Calculated properties

According to r²SCAN, Zr6RuZn2 in P-62m, #189 has a volume of 20.2 Å³/atom. At the PBE level, HfNbSi4 in Amm2, #38 shows a volume of 15.7 Å³/atom. According to r2SCAN+rVV10, MgAl2Cl8 in C2/c has a volume of 25.3 Å³/atom. Experiment gives TaAl3 (I4/mmm) a volume of 15.75 Å³/atom (293 K, diffraction). At the r²SCAN level, D022 TaAl3 shows a volume of 15.6 Å³/atom. At the PBEsol level, MgCd3O4 in Pm-3m shows a volume of 12.4 Å³/atom. At the PBE level, WMoCAl in P3m1 shows a volume of 13.2 Å³/atom. At the PBE level, Ta2Re3O15 in R-3m, #166 shows a volume of 14.1 Å³/atom. In experiments on NiAl (Pm-3m), the volume is 11.96 Å³/atom (diffraction). According to EAM (force field), B2 NiAl in Pm-3m has a volume of 13.3 Å³/atom. According to r²SCAN, Na2BeP in P4/nmm has a volume of 20.4 Å³/atom. According to r²SCAN, RbTaF6 in Fm-3m has a volume of 26.3 Å³/atom. At the r2SCAN+D3(BJ) level, RbN3 in P4/mmm (+1.5% biaxial strain in the (100) plane) shows a volume of 19.4 Å³/atom. According to PBEsol, TaMoCS in P3m1, #156 has a volume of 12.6 Å³/atom. In the lab, unstrained Ti (P63/mmc) shows a volume of 17.66 Å³/atom (diffraction). At the GFN1-xTB (tight binding) level, hcp Ti (-2.4% (0001) biaxial strain) shows a volume of 17.8 Å³/atom. According to r²SCAN, Li2CaZn in Fm-3m, #225 has a volume of 21.0 Å³/atom. According to r²SCAN, Cu2O(PO4) in C2/m has a volume of 11.5 Å³/atom. Experiment gives HfNi2Ga (Fm-3m) a volume of 13.81 Å³/atom (diffraction). According to PBEsol, Heusler HfNi2Ga has a volume of 13.5 Å³/atom. According to r²SCAN, Co2F7 in P21 has a volume of 11.8 Å³/atom. According to PBEsol, ScCuSn in P63mc, #186 has a volume of 18.5 Å³/atom. Experiment gives Pb3(PO4)2 (C2/c) a volume of 15.05 Å³/atom (diffraction). According to r2SCANh, ferroelastic Pb3(PO4)2 has a volume of 14.3 Å³/atom. At the PBEsol level, ScAlAs2 in P3m1, #156 shows a volume of 25.4 Å³/atom. When InP (F-43m) at ambient pressure is measured, the volume is 25.41 Å³/atom (diffraction). At the MACE-MPA-0+D3(BJ) (machine-learned potential) level, InP (under 1 GPa pressure) shows a volume of 25.6 Å³/atom. According to PBEsol, TiWN in P3m1 has a volume of 11.9 Å³/atom. According to r²SCAN, Gd2CdSe4 in I-42d has a volume of 28.6 Å³/atom. In the lab, Li (P63/mmc) shows a volume of 21.34 Å³/atom (78 K, diffraction). At the r²SCAN level, hexagonal close-packed Li shows a volume of 21.1 Å³/atom. According to r²SCAN, NaZrIrSn in F-43m, #216 has a volume of 18.0 Å³/atom. At the r2SCAN+rVV10 level, BaAuTeCl in P4/nmm, #129 shows a volume of 27.9 Å³/atom. When LiAlH4 (P21/c) is measured, the volume is 11.47 Å³/atom (diffraction). At the r²SCAN level, LiAlH4 in I-4, #82 shows a volume of 15.4 Å³/atom. When AlO(OH) (Pnma) is measured, the volume is 7.37 Å³/atom (diffraction). At the PBE0 level, AlO(OH) in Cm, #8 shows a volume of 7.2 Å³/atom. According to PET-OMat-S+D3(BJ) (machine-learned potential), GaAl2AsP2 in P3m1, #156 has a volume of 21.1 Å³/atom. When BaGe (Cmcm) is measured, the volume is 32.45 Å³/atom (diffraction). According to PBE, BaGe in Cmcm, #63 has a volume of 33.5 Å³/atom. Measurements on SrPd2P2 (I4/mmm) find a volume of 17.48 Å³/atom (diffraction). According to r²SCAN, SrPd2P2 in I4/mmm, #139 has a volume of 17.6 Å³/atom. According to PBE, Co5Si2B in I4/mcm has a volume of 10.1 Å³/atom.